[DFT (r2SCAN)] zirconium(IV) telluride (ZrTe2) [C2/m]: lowest optical phonon frequency at Γ (imaginary shown as negative) = 41.95 cm-1, directionally averaged linear coefficient of thermal expansion (CTE) at room temperature = 13.49 ppm/K, thermodynamic Grüneisen parameter γ_th at room temperature = 1.030, isobaric heat capacity at room temperature = 73.92 J/(mol K), standard entropy at 298.15 K = 130.98 J/(mol K); vs expt.: ZrTe2 (P-3m1): heat capacity = 74.1 J/(mol K) (298.15 K, low-temperature calorimetry), standard entropy = 124.2 J/(mol K) (298.15 K, low-temperature calorimetry)
[r2SCAN+U, harmonic] Co4Cu3BiO12 [Im-3]: ω_upper/ω_lower of the lowest-lying phonon gap (r2SCAN+U, 1 if none) = 1.08, phonon zero-point energy E_ZP from r2SCAN with a Hubbard U correction = 75.6 meV per atom, vibrational entropy at 298 K (r2SCAN+U) = 318 J/(mol K)
[PBEsol+DMFT] CuGeOS [P4/nmm]: linear specific heat coefficient γ = 3.588 mJ/(mol K²)
[r2SCAN, harmonic] dysprosium sesquioxide (Dy2O3) [P-3m1]: ratio of the frequencies just above and just below the lowest phonon gap in r2SCAN (1 for a gapless spectrum) = 1, r2SCAN ZPE = 56.2 meV per atom, harmonic vibrational entropy at 298 K from r2SCAN = 117.5 J/(mol K); vs expt.: Dy2O3 (cubic, Ia-3): standard entropy = 149.8 J/(mol K) (298 K)
[DFT (r2SCAN)] half-Heusler PtMgSb [F-43m]: hull distance = 0.0 meV per atom, energy of cohesion = 4.10 eV per atom, Fermi-level density of states = 0.40 per eV per atom, bare Sommerfeld coefficient = 2.85 mJ/(mol K²), mass density = 9.09 g/cm³, formation energy E_f calculated with spin–orbit coupling (SOC) = -0.766 eV per atom
[DFT (r2SCAN)] InBa4SbO8 [Cmmm]: heat capacity C_v at 50 K = 77 J/(mol K), heat capacity C_v at 100 K = 165 J/(mol K), heat capacity C_v at 200 K = 256 J/(mol K), heat capacity C_v at 298 K = 297 J/(mol K), heat capacity C_v at 600 K = 333 J/(mol K), heat capacity C_v at 1000 K = 343 J/(mol K)
[PBEsol+DMFT] NiCoYAs2 [P4/nmm]: linear specific heat coefficient γ = 7.145 mJ/(mol K²)
[DFT (r2SCAN)] Zn4MgLa2Ge3 [P-4m2]: hull distance = 70 meV per atom, energy of cohesion = 3.21 eV per atom, Fermi-level density of states = 0.25 per eV per atom, bare Sommerfeld coefficient = 6.0 mJ/(mol K²), mass density = 6.49 g/cm³
[DFT (r2SCAN)] ZnBa3Sb2O9 [P-3m1]: heat capacity C_v at 50 K = 61 J/(mol K), heat capacity C_v at 100 K = 158 J/(mol K), heat capacity C_v at 200 K = 261 J/(mol K), heat capacity C_v at 298 K = 309 J/(mol K), heat capacity C_v at 600 K = 354 J/(mol K), heat capacity C_v at 1000 K = 366 J/(mol K)
[DFT (r2SCAN)] Cu2SiS3 [Fdd2]: vibrational entropy at 50 K = 18.0 J/(mol K), vibrational entropy at 100 K = 54.0 J/(mol K), vibrational entropy at 200 K = 118.8 J/(mol K), vibrational entropy at 298 K = 167.4 J/(mol K), vibrational entropy at 600 K = 264.6 J/(mol K), vibrational entropy at 1000 K = 339.0 J/(mol K)
[r2SCAN+rVV10] Sn2Sb2Se5 [P-3m1]: vibrational entropy at 50 K = 74.7 J/(mol K), vibrational entropy at 100 K = 185.4 J/(mol K), vibrational entropy at 200 K = 326.7 J/(mol K), vibrational entropy at 298 K = 414.0 J/(mol K), vibrational entropy at 600 K = 568.8 J/(mol K), vibrational entropy at 1000 K = 683.1 J/(mol K); vs expt.: Sn2Sb2Se5 (phase not stated): standard entropy = 396.8 J/(mol K) (298 K, EMF)
[DFT (r2SCAN)] B6As [R-3m]: heat capacity C_v at 50 K = 2.8 J/(mol K), heat capacity C_v at 100 K = 16.1 J/(mol K), heat capacity C_v at 200 K = 51.1 J/(mol K), heat capacity C_v at 298 K = 85.4 J/(mol K), heat capacity C_v at 600 K = 140.7 J/(mol K), heat capacity C_v at 1000 K = 161.0 J/(mol K)